Simulation summary

| Crystal | Space group | Method | Average linear CTE at 300 K [ppm/K] | Macroscopic Grüneisen parameter at 300 K | Isobaric heat capacity C_p at T = 300 K [J/(mol K)] | Standard entropy at 298.15 K [J/(mol K)] | expt. |
|---|---|---|---|---|---|---|---|
| cubic Ru4HfSi3 | Im-3m | PET-OMAD-S (machine-learned potential) | 8.120 | 2.129 | 183.36 | 212.32 | - |
| monoclinic Ba2CaSiO | C2/m | DFT-PBEsol | 14.51 | 1.295 | 120.40 | 190.90 | - |
| monoclinic ordered Ba0.5Sr0.5Mg2As2 | C2/m | DFT-r2SCAN | 12.49 | 1.284 | 118.60 | 165.25 | - |
| CaMg5N2Bi2 | I4/mmm | DFT-r2SCAN | 14.14 | 1.600 | 225.3 | 275.0 | - |
| tetragonal CuAgAl2Te4 | I-4 | DFT-PBEsol | 6.249 | 0.734 | 188.96 | 316.40 | - |
| orthorhombic GaP (gallium phosphide) | Cmc21 | DFT-r2SCAN | 4.658 | 0.691 | 43.52 | 51.24 | GaP (F-43m): Grüneisen parameter 0.76 (high-temperature value, thermal expansion), heat capacity 44.2 J/(mol K) (300 K), standard entropy 12.28 cal/(mol K) (298 K); GaP (zincblende, F-43m): linear thermal expansion coefficient 5.3 10⁻⁶/K (single crystal, 300 K, n-type, 1-8e16 cm-3) |
| B1 scandium nitride (ScN) | - | DFT-PBEsol | 7.682 | 1.767 | 38.10 | 29.66 | linear thermal expansion coefficient 8.4 10⁻⁶/K (face-centred cubic, 293 to 1343 K), heat capacity 37 J/(mol K), standard entropy 29.7 J/(mol K) (298.15 K) |
| RuSi | R-3m | PET-OMAD-S (machine-learned potential) | 9.256 | 2.312 | 45.28 | 49.96 | - |
| monoclinic LuScSi2O7 | C2 | PET-OMAD-S (machine-learned potential) | 4.193 | 0.721 | 191.5 | 190.2 | - |
| monoclinic MgBeO2 | Cm | DFT-r2SCAN | 5.987 | 0.907 | 65.04 | 47.24 | - |
| tetragonal PdS (palladium sulfide) | P42/mmc | DFT-PBEsol | 3.404 | 0.549 | 43.78 | 56.04 | PdS (P42/m): heat capacity 10.374 cal/(mol K) (298 K), standard entropy 46 J/(mol K) (298 K) |
| rocksalt magnesium sulfide (MgS) | - | DFT-PBEsol | 14.97 | 1.650 | 46.00 | 50.54 | linear thermal expansion coefficient 14.6 10⁻⁶/K (cubic), heat capacity 10.887 cal/(mol K) (298 K), standard entropy 50.3 J/(mol K) (niningerite, 298.15 K) |
| tetragonal LaYV2O8 | I-4m2 | PET-OMAD-S (machine-learned potential) | 2.818 | 0.416 | 228.8 | 254.3 | - |
| tetragonal Sc2PS | P4/mmm | DFT-r2SCAN | 10.45 | 1.619 | 90.96 | 96.36 | - |
| CaO (calcium oxide) | - | DFT-PBEsol | 11.82 | 1.599 | 42.88 | 40.20 | linear thermal expansion coefficient 14 10⁻⁶/K (ceramic, average), Grüneisen parameter 1.19, heat capacity 42 J/(mol K) (298.15 K, evaluated compilation), standard entropy 9.5 cal/(mol K) (cubic) |
| monoclinic CdCN2 (cadmium cyanamide) | C2/m | PET-OMAD-S (machine-learned potential) | 9.564 | 1.093 | 71.32 | 86.80 | - |
| monoclinic ordered Si0.75Ge0.25O2 | C2 | DFT-PBEsol | 22.72 | 0.546 | 47.88 | 50.34 | - |
| B1 gallium nitride (GaN) | - | PET-OMAD-S (machine-learned potential) | 12.02 | 2.467 | 40.96 | 38.98 | GaN (P63mc): standard entropy 36.5 J/(mol K) (powder, 298 K, heat-capacity calorimetry); GaN (hexagonal, P63mc): linear thermal expansion coefficient 5.59 10⁻⁶/K; GaN (wurtzite, P63mc): heat capacity 35.3 J/(mol K) (300 K) |
| chalcopyrite copper indium diselenide (CuInSe2) | I-42d | PET-OMAD-S (machine-learned potential) | 6.849 | 0.748 | 96.12 | 162.16 | linear thermal expansion coefficient 6.6 10⁻⁶/K, standard entropy 158.2 J/(mol K) (298.15 K, adiabatic calorimetry) |
| galena (PbS) | Fm-3m | PET-OMAD-S (machine-learned potential) | 22.53 | 2.301 | 50.72 | 92.42 | linear thermal expansion coefficient 20 10⁻⁶/K (298 K), Grüneisen parameter 2 (NaCl type), heat capacity 49.5 J/(mol K) (298.15 K, evaluated compilation), standard entropy 91.2 J/(mol K) (298.15 K, evaluated compilation) |
| Cu2AgVTe4 | P-42m | DFT-r2SCAN | 12.93 | 0.772 | 192.32 | 320.88 | - |
| A15 V3Pd | - | PET-OMAD-S (machine-learned potential) | 7.722 | 1.677 | 93.48 | 113.28 | - |
| monoclinic Mg2Ge2P3N | C2 | DFT-PBEsol | 3.401 | 0.437 | 167.92 | 191.52 | - |
| HgTl | Pm-3m | PET-OMAD-S (machine-learned potential) | 41.64 | 2.579 | 54.48 | 135.82 | - |